Computed values

compound & symmetry & system & theory & remark & result & lab value \\
\hline
LiNiSb & P6_3/mmc, #194 & - & GGA-PBEsol & - & theoretical density 6.14 g/cm3; D(E_F) 0.48 per eV per atom & - \\
KNa3(SO4)2 & P-3 & - & r²SCAN & - & optical dielectric constant 2.25; wavenumber of the softest optical phonon 74 1/cm; top of the phonon spectrum at Γ with the LO–TO correction applied 1253 1/cm; inverse effective dielectric constant (1/ε_∞ − 1/ε_0) 0.282 & - \\
UNiAs2 & P4/nmm, #129 & - & r²SCAN & - & magnetic moment 0.0 μB per atom & - \\
cubic perovskite lithium barium fluoride & - & uniaxially strained by +1% along [001] & GW (G0W0@PBE) & - & calculated minimum direct band gap 9.803 eV & unstrained LiBaF3 (Pm-3m): optical gap 10.08 eV (single crystal, VUV absorption edge) \\
Au4TlIn4 & I422 & - & r²SCAN & - & theoretical density 10.31 g/cm3; cohesive energy per atom 2.96 eV/atom; D(E_F) 0.38 per eV per atom & - \\
HS–Si–NH–Si–Cl dimer under +0.5% strain & - & - & GGA-PBE & - & strain and steric energy 0.64 eV per dimer & - \\
WB2O6 & Cm, #8 & - & r2SCAN+rVV10 & - & theoretical density 4.54 g/cm3; cohesive energy per atom 6.63 eV/atom & - \\
GaIn3Sb4 (ε = −0.8%) & - & - & VASP (HSE06, coarse mesh) & - & radiative recombination coefficient B 0.554 10⁻¹⁰ cm³/s; log10 of the direct hole-hole-electron Auger recombination coefficient -26.32 cm⁶/s; energy offset of the lowest satellite valley (X or L) 0.238 eV & - \\
hexagonal-diamond germanium & - & - & PET-OMAD-S (machine-learned potential) & without LO-TO splitting & ω_max(Γ) 285 1/cm & highest zone-centre phonon 299 cm⁻¹ (4-layer polytype, powder, Raman) \\
galena (lead(II) sulfide) & Fm-3m, #225 & NaCl-type starting structure & GGA-PBEsol & - & lattice constant a 5.898 angstrom; theoretical density 7.747 g/cm3; average distance from each atom to its closest neighbor 2.949 angstrom; smallest separation between any lead atom and another atom 2.949 angstrom & a = 5.929 Å (cubic), density 7.6 g/cm³ (cubic, 298 K) \\
Li2Mg2Ge2Te5 & P-3m1 & - & r2SCAN+rVV10 & - & theoretical density 5.09 g/cm3; signed distance to the hull of all other phases (positive above) 61 meV per atom; cohesive energy per atom 3.16 eV/atom & - \\
D022 vanadium trialuminide & I4/mmm, #139 & - & GGA-PBEsol & doubtful & density of states N(E) averaged over approximately E_F ± 0.2 eV 0.206 states/eV per atom & - \\
copper(I) oxide (Cu2O) & Pn-3m, #224 & under 8 GPa pressure & r²SCAN & - & conduction-band effective mass 0.94 m₀ & Cu2O (Pn-3m) at ambient pressure: electron mass 0.98 m_e \\
CsAlS2 & I-42d, #122 & - & GGA-PBE & - & calculated smallest direct gap 3.32 eV & - \\
B2 CoAl & Pm-3m & -1.5% biaxial strain in the (001) plane, other dimensions held & PET-OMAD-S (machine-learned potential) & - & strain energy per atom 6.776 meV per atom; avg. in-plane stress (+ = tension) -6.648 GPa & - \\
YRu2Si2 & I4/mmm & - & GGA-PBEsol & - & ΔH_f -0.9 eV/atom & - \\
delafossite CuRhO2 & R-3m & - & GGA-PBEsol & without LO-TO splitting & ω_max(Γ) 691 1/cm & - \\
LuB3O6 & R3 & - & r²SCAN & - & theoretical density 6.36 g/cm3; cohesive energy per atom 6.83 eV/atom & - \\
RbKO & P4/nmm, #129 & - & HSE & - & calculated smallest direct gap 2.99 eV & - \\
MgPd3 & I4/mmm & - & GGA-PBEsol & - & intrinsic resistivity at 300 K 13 uOhm cm & - \\
La2Pd2ZnSn & Pc & +1.2% biaxial strain in the (100) plane & PET-OMAD-S (machine-learned potential) & doubtful: it relaxed to a cell whose proportions differ from the given one's by over 8% & strain energy per atom 1.606 meV per atom; avg. in-plane stress (+ = tension) 0.906 GPa & - \\
niobium dioxide chloride (NbO2Cl) & P2_1/m, #11 & - & optB86b-vdW & - & volume 18 Å³/atom & - \\
Na & C2/m & - & GGA-PBEsol & - & volume 36 Å³/atom & Na (Im-3m): volume 37.71 Å³/atom (5 K, diffraction) \\
Li2CAs2 & I4/mmm, #139 & - & WC & - & lowest zone-center optical phonon frequency (negative if imaginary) 44.18 1/cm & - \\